| Compound | Space group | Theory | Remark | Result | lab value |
|---|---|---|---|---|---|
| Ba2FeTaO6 | Fm-3m | DFT-HSE06 | - | site magnetic moment (max.) 4.09 Bohr magnetons; saturation magnetic polarisation J$_s$ 0.00 T; min(E$_{non}$-FM) − E$_{FM}$ -17 meV per magnetic atom | - |
| Cu3MoO6 | R3c | DFT-r2SCAN | - | site magnetic moment (max.) 0.64 Bohr magnetons; saturation magnetic polarisation J$_s$ 0.11 T; min(E$_{non}$-FM) − E$_{FM}$ -29 meV per magnetic atom | - |
| Ba3Ir2O9 | R-3c | DFT-r2SCAN | - | site magnetic moment (max.) 0.96 Bohr magnetons; saturation magnetic polarisation J$_s$ 0.00 T; min(E$_{non}$-FM) − E$_{FM}$ -78 meV per magnetic atom | - |
| V2Al | Fmmm | DFT-r2SCAN | the magnetic order is undecided | site magnetic moment (max.) 0.52 Bohr magnetons; saturation magnetic polarisation J$_s$ 0.00 T; Fermi-level spin polarization magnitude 0.00 %; min(E$_{non}$-FM) − E$_{FM}$ -1 meV per magnetic atom | - |
| HfV2O5 | P21/c | r2SCAN+U+rVV10 | the magnetic order is undecided | site magnetic moment (max.) 1.45 Bohr magnetons; saturation magnetic polarisation J$_s$ 0.00 T; min(E$_{non}$-FM) − E$_{FM}$ -14 meV per magnetic atom | - |
| Ta$_2$Fe$_6$C | I4/mmm | DFT-r2SCAN | - | site magnetic moment (max.) 2.82 Bohr magnetons; saturation magnetic polarisation J$_s$ 1.44 T; Fermi-level spin polarization magnitude 35 %; min(E$_{non}$-FM) − E$_{FM}$ 76 meV per magnetic atom | - |
| Sc3In | Pm-3m | DFT-r2SCAN | - | site magnetic moment (max.) 0.48 Bohr magnetons; saturation magnetic polarisation J$_s$ 0.24 T; min(E$_{non}$-FM) − E$_{FM}$ 11 meV per magnetic atom | Sc3In (P63/mmc): ordered moment = 0.066 μB (for Sc, magnetisation), saturation moment per atom = 0.038 μB (approximate) |
| Ba4Fe4O11 | P1 | r2SCAN+U | - | site magnetic moment (max.) 3.86 Bohr magnetons; saturation magnetic polarisation J$_s$ 0.12 T; min(E$_{non}$-FM) − E$_{FM}$ -94 meV per magnetic atom | - |